Fe4OF6 (P4_2/nmc) by r2SCAN+U → volume 11.3 Å³ per atom
Ca2Pt6SiB (R-3m) by r2SCAN → volume 17.2 Å³ per atom
Sn4OSe3 (Pmn21) by r2SCAN+rVV10 → volume 27.2 Å³ per atom
ordered HgSe0.5Te0.5 (R3m), under biaxial strain of +3% in the (11-20) plane by Stillinger-Weber (force field) → volume 31.7 Å³ per atom
Cu3MnO6 (Cmmm) by r2SCAN+U → volume 9.9 Å³ per atom
SmPd2Al3 (P6/mmm) by r2SCAN+D4 → volume 17.6 Å³ per atom [experiment: volume = 17.76 Å³/atom (diffraction)]
EuTc(PO4)2 (C2/m) by r2SCAN → volume 12.7 Å³ per atom
ordered KI1.5Br0.5 (C2/m) by r2SCAN → volume 48.1 Å³ per atom
intermetallic Hf2Nb2Ga (I4/mmm) by OFR2 → volume 18.4 Å³ per atom
TiSn2O6 (titanium tin oxide) (P4_2/mnm) by HSE06 → volume 11.4 Å³ per atom
Mg2LaZnHg (Cmcm) by PET-OMat-S (machine-learned potential) → volume 24.5 Å³ per atom
1T-PtTe2, under biaxial strain of +1% in the (0001) plane by HSE06 → volume 25.2 Å³ per atom [experiment: unstrained PtTe2 (P-3m1): volume = 24.43 Å³/atom (diffraction)]